Simulation summary

| crystal | symmetry | system | functional | remark | result | expt. |
|---|---|---|---|---|---|---|
| Ga$_2$Eu$_3$As$_4$ | C2/c | - | r2SCAN+rVV10 | - | electrons per atom (filled shells, Eu 5d) 1.4; electrons per atom (filled shells, Eu 4f) 6.9; band centre from the Fermi level (filled shells, Eu 4f) -0.45 eV; electrons per atom (filled shells, Ga 4s) 1.0; band centre from the Fermi level (filled shells, Ga 4s) -7.96 eV; electrons per atom (filled shells, Ga 4p) 1.8 | - |
| C15H6BrF4N | P-1 | - | r2SCAN+rVV10 | - | quadrupole coupling size (Br) 632 MHz; highest NQR line (Br) 317 MHz | - |
| 1T-titanium disulfide | P$\bar{3}$m1 | - | AM05 | - | calculated band gap 0.00 eV | band gap = 0.3 eV (give or take 0.1, an indirect gap, at an unstated temperature, by angle-resolved photoemission, on a nearly stoichiometric sample) |
| SnGa$_2$InBa | Imm2 | - | r²SCAN | metallic, and in good metals electrons carry most of the heat | bulk over shear modulus 2.50; longitudinal sound speed 3.33 km/s; transverse sound speed 1.70 km/s; mean sound speed 1.90 km/s; Debye temperature 189 K; minimum lattice thermal conductivity 0.42 W/(m K) | - |
| orthorhombic ZnSiN$_2$(010) on top of rhombohedral CaCO$_3$(10$\bar{1}$4) | - | - | r2SCAN+rVV10 | - | work of separation 1.00 J/m²; shortest distance across 1.79 Å; interface dipole 1.25 eV | - |
| amorphous Ge35Sb16Se49 | - | - | r2SCAN+rVV10 | a learned potential made the glass | density 4.957 g/cm³; Young's modulus 26.896 GPa; mean coordination 2.897; mean bond length 2.535 Å; formation energy -0.115 eV/atom | - |
| NiTi$_3$Zr$_3$As$_2$ | P$\bar{6}$2m | - | r²SCAN | - | resistivity times mean free path along worst axis 38.2 ×10⁻¹⁶ Ω m² | - |
| Ga$_3$CuPd$_4$Ba$_2$ | P$\bar{4}$m2 | - | r²SCAN | - | resistivity times mean free path along worst axis 28.3 ×10⁻¹⁶ Ω m² | - |
| MgZn7Se8 | F-43m | - | r²SCAN | without LO-TO splitting | highest zone-center phonon frequency 311 cm-1 | - |
| trigonal iridium ditelluride | - | - | r2SCAN+rVV10 | - | formation energy -0.31 eV/atom | - |
| amorphous boron aluminum silicon oxynitride (B$_{0.46}$Al$_{0.28}$Si$_{0.26}$O$_{0.652}$N$_{0.652}$) | - | - | r2SCAN+rVV10 | a learned potential made the glass | electronic dielectric constant 3.08; static dielectric constant 6.61 | - |
| TaB$_3$ | C2/m | - | LDA | - | formation energy -0.45 eV/atom | - |
| MoLa$_2$O$_5$ | I4/m | - | r2SCAN+U | - | bulk modulus 136 GPa | - |
| MnTiBa$_2$Se$_6$ | P$\bar{3}$m1 | - | r²SCAN | not the ground state | lattice constant a 7.050 Å; lattice constant c 6.049 Å; density 5.429 g/cm³; mean distance to the nearest neighbour 2.705 Å; shortest distance from Ti to its first shell of neighbours 2.552 Å; longest distance from Ti to its first shell of neighbours 2.552 Å | - |
| copper(I) telluride | C2/m | - | r2SCAN+rVV10 | metallic, and in good metals electrons carry most of the heat | bulk over shear modulus 1.88; longitudinal sound speed 3.03 km/s; transverse sound speed 1.69 km/s; mean sound speed 1.88 km/s; Debye temperature 211 K; minimum lattice thermal conductivity 0.51 W/(m K) | Cu2Te (hexagonal, P6/mmm): Debye temperature = 220 K |
| CaMgAuSi2 | I-4m2 | - | AM05 | without LO-TO splitting | highest zone-center phonon frequency 472 cm-1 | - |
| GaHf$_2$B$_6$ | P6/mmm | - | MACE-MPA-0 (machine-learned potential) | without LO-TO splitting | highest zone-center phonon frequency 780 cm-1 | - |
| ZrB$_{12}$/3C-SiC(001) metal-semiconductor junction | - | - | r2SCAN with HSE06 band edges | this method failed its lab check | electron barrier 0.53 eV; hole barrier 1.69 eV | - |
| Zn$_3$Pd$_2$Ni | P4/mmm | - | r²SCAN | - | superconducting temperature at other mu star (0.10) 0.00 K; superconducting temperature at other mu star (0.16) 0.00 K | - |
| Ba$_2$SbO$_2$SBr | P2$_1$/m | - | r2SCAN+rVV10 | - | nearest neighbours (Sb–O) 1.94 Å; nearest neighbours (Sb–S) 2.44 Å; nearest neighbours (Ba–O) 2.61 Å; nearest neighbours (Ba–Br) 3.41 Å | - |
| InNb$_2$ | I4/mmm | - | r²SCAN | - | bulk modulus 142 GPa | - |
| Y$_3$SbTe$_2$ | Immm | - | r2SCAN+rVV10 | - | density 6.11 g/cm³; energy above competing phases 5 meV/atom; cohesive energy 5.01 eV/atom; states at Fermi level 0.47 per eV per atom | - |
| Zn$_3$Mg$_4$O$_7$ | R3m | - | GGA-PBEsol | - | volume 9.5 Å³/atom | - |
| Bi$_2$Ba$_2$O$_5$ | P2$_1$/c | substitutional Ni impurity at the Bi site | r2SCAN with HSE06 band edges | - | transition level above valence band (-1/-2) 2.57 eV; transition level below conduction band (-1/-2) 0.37 eV | - |